Computed values

| formula | symmetry | method | result | measured |
|---|---|---|---|---|
| alpha-quartz-type FePO$_{4}$ | P3$_{1}$21 | DFT-HSE06 | maximum absolute site-projected moment within Fe spheres 3.90 μ_B; maximum absolute site-projected moment within O spheres 0.11 μ_B | FePO4 (Pnma): ordered moment 4.15 μB (for Fe, at 2 K, by neutron diffraction, on a powder) |
| K$_{3}$TlCo$_{2}$F$_{9}$ | P-3m1 | DFT-HSE06 | maximum absolute site-projected moment within Co spheres 2.59 μ_B; maximum absolute site-projected moment within Tl spheres 0.22 μ_B | - |
| CsCuRhCl$_{6}$ | C2 | DFT-HSE06 | maximum absolute site-projected moment within Cu spheres 0.69 μ_B | - |
| NaBaRu$_{2}$O$_{8}$ | C2/m | DFT-HSE06 | maximum absolute site-projected moment within Ru spheres 0.64 μ_B; maximum absolute site-projected moment within O spheres 0.15 μ_B | - |